[MACE-MPA-0 (machine-learned potential)] CdBa₂N₂ in I4/mmm, +0.5% axial strain in the [110] direction: atomic volume = 24.6 Å³/atom
[GGA-PBEsol] CuZn₂La₂ in C2/m: atomic volume = 22.2 Å³/atom
[r2SCAN+rVV10] CdBaSiTe₄ in P4/nbm: atomic volume = 37.6 Å³/atom
[r2SCAN+rVV10] Sn₂CuSr in Cmcm: atomic volume = 25.1 Å³/atom; vs experimental value: volume 25.24 Å³/atom (diffraction)
[r²SCAN] Ga₃Zr₄Sc₂C₃ in C2/c: atomic volume = 17.1 Å³/atom
[r²SCAN] GaB₅P₆ in P3m1: atomic volume = 12.9 Å³/atom
[GGA-PBEsol] TiRh4Zn2Ge in P4/mmm, P4/mmm order with 67% unlike pairs: atomic volume = 13.5 Å³/atom
[HSE12s] AlOsO₄ in P2₁/c (remark: doubtful): atomic volume = 9.7 Å³/atom